First-principles data

r2SCAN+rVV10 predicts that CrSiS3 (P-31m) has a maximum on-site magnetic moment of 2.76 μ_B, a net magnetization of 0.00 T and a min(E_non-FM) − EFM of -40 meV per magnetic atom.

HSE06+D3 gives LaH2Br (R-3m) (at a pressure of 3 GPa) a lattice parameter a of 3.959 Å, a cell length c of 30.37 Å, a calculated density of 5.336 g cm⁻³, a mean nearest-neighbor separation of 2.489 Å, a minimum first-shell coordination distance d_min of H of 2.299 Å and a maximum first-shell bond length around hydrogen of 2.655 Å.

r2SCAN meta-GGA gives C14 ZrAl2 (P63/mmc) a relative increase in electrical resistivity with temperature at 300 K of 0.39 % per K, a ρ(77 K) of 3.7 μΩ·cm, a 8 nm wire resistivity at 300 K along the best of three axes of 56 μΩ·cm, a current-weighted electron mean free path at 300 K of 14 nm, a τ_Drude (300 K) of 32 fs and a κel at 300 K from the Wiedemann–Franz relation of 21 W/m·K.

r2SCAN meta-GGA predicts that Y5Pd4Si6 (Immm) has a real part of the relative permittivity at 633 nm of 7.7 and an Im(ε) at 633 nm of 17.

r2SCAN+rVV10 gives rock-salt PbSe (Fm-3m) (-0.5% biaxial strain in the (110) plane) an elastic strain energy of 0.471 meV atom⁻¹ and an average in-plane stress (tensile positive) of -0.523 GPa.

r2SCAN+rVV10 gives C14H14BrNO5 (P2_1) a density-of-states mass of conduction electrons of 12 m₀, a conduction band effective density of states Nc at 300 K of 1e+21 cm⁻³, a splitting between the lowest and second-lowest conduction bands of 0.01 eV, a valence-band hole effective mass of 3.3 m₀, a hole DOS effective mass of 6.0 m₀ and a hole effective density of states (Nv) at 300 K of 3.7e+20 cm⁻³.

Monte Carlo on r2SCAN's valleys gives Zn3BeSe4 (P-43m) (bands: r2scan, direction: fastest, kelvin: 300, field: 100, length: 50) a transient electron drift velocity averaged over the initial 50 nm at 100 kV/cm of 2.81 10⁷ cm/s and an electron drift mobility in the field direction from Monte Carlo simulation of 650 cm²/Vs.

SevenNet-0 (machine-learned potential) gives Na2LaYS4 (P2/m) a volume per atom of 24.5 A^3/atom.

BSE on r2SCAN gives α-KrF2 (I4/mmm) a F K-edge XLD of 9.91 Mb and a redshift of the first fluorine K-edge peak from the conduction band onset by the Bethe-Salpeter equation of 5.5 eV.

r2SCAN meta-GGA gives Mn2Al5 (P4/mbm) a calculated density of 3.88 g cm⁻³, an E_compound − E_competing phases of 58 meV atom⁻¹, a cohesion energy of 3.67 eV/atom and a D(EF) of 0.26 per eV per atom.

r2SCAN + spin-orbit coupling gives hole transport in ordered In0.25Ga0.75N (Cm) a Seebeck coefficient at 300 K and a carrier concentration of 1e+18 cm⁻³ of 524 μV/K, a Seebeck coefficient at 300 K and a carrier concentration of 1e+19 cm⁻³ of 329 μV/K, a Seebeck coefficient at 300 K and a carrier concentration of 1e+20 cm⁻³ of 159 μV/K and a Seebeck coefficient at 300 K and a carrier concentration of 1e+21 cm⁻³ of 83 μV/K.

r2SCAN+U predicts that CeMnPuO6 (P4_2nm) has an onset of opposite-spin states below the top of the valence band of 1.25 eV and an E_CBM(opposite spin) − E_CBM of 0.50 eV.

DFT (PBEsol) gives Ca4MgTe5 (R-3m) (at a pressure of 6 GPa) an electron band mass of 0.31 m₀.

r2SCAN+rVV10 predicts that C4H8ClCuOS (P2_1/c) has an enthalpy of formation of -0.30 eV/atom.

In the lab, MgSb2O6 (P42/mnm) shows a volume of 10.97 Å³/atom (diffraction). SevenNet-l3i5 (machine-learned potential) gives magnesium antimonate (P-31m) a volume per atom of 12.2 A^3/atom.

r2SCAN + spin-orbit coupling gives hole transport in SrY2S4 (Cmcm) a Seebeck coefficient at 300 K and a carrier concentration of 1e+18 cm⁻³ of 534 μV/K, a Seebeck coefficient at 300 K and a carrier concentration of 1e+19 cm⁻³ of 338 μV/K and a Seebeck coefficient at 300 K and a carrier concentration of 1e+20 cm⁻³ of 162 μV/K.

Experiment gives Cd0.5Zn0.5S0.5Se0.5 (wurtzite, P63mc) a band gap of 2.43 eV (film, 300 K, optical transmission). HSE06 hybrid DFT predicts that CdZnSeS (P3m1) has a calculated bandgap of 2.24 eV.

r2SCAN meta-GGA predicts that LaAsS3 (Pna2_1) has a band gap pressure coefficient of -67.3 meV/GPa, a calculated derivative of the band gap with respect to ln V of 3.08 eV, a calculated derivative of the smallest direct gap with respect to ln V of 1.63 eV and a bulk modulus of 45.8 GPa.

r2SCAN meta-GGA predicts that Ni7B3 (P63mc) has an average Bader charge of Ni of 0.08 e and an average Bader charge of B of -0.19 e.

r2SCAN meta-GGA gives RbIrS2 (P-3m1) (fixed KIrS2 cell) a lowest q = 0 optical phonon frequency ν_opt (minus sign if imaginary) of 84.06 cm-1, a one-third of the trace of the high-frequency dielectric tensor of 7.792 and a polarization-averaged long-wavelength refractive index of 2.791.

r2SCAN meta-GGA gives CrRh4IrGa2 (P4/mmm) an enthalpy of formation of -0.39 eV/atom.

r2SCAN+U gives K3NaFe2O8 (P-3m1) a volume per atom of 15.4 A^3/atom.

r2SCAN meta-GGA gives the (1 1 2) face of Sr2MgZn4Sn3 (P-4m2) (top layer ZnSn, then Sr2MgZn2Sn) a surface energy per unit area of 0.69 J m⁻².

r2SCAN meta-GGA predicts that Ca2Mg(CO3)3 (P31c) has a zz component of the Mg electric-field-gradient tensor in its principal axis system of -0.103 ×10²¹ V/m², a ηQ(Mg) of 0.00, an unsigned quadrupole coupling constant (QCC) of Mg of 0.498 MHz and a max. NQR freq. (Mg) of 0.149 MHz.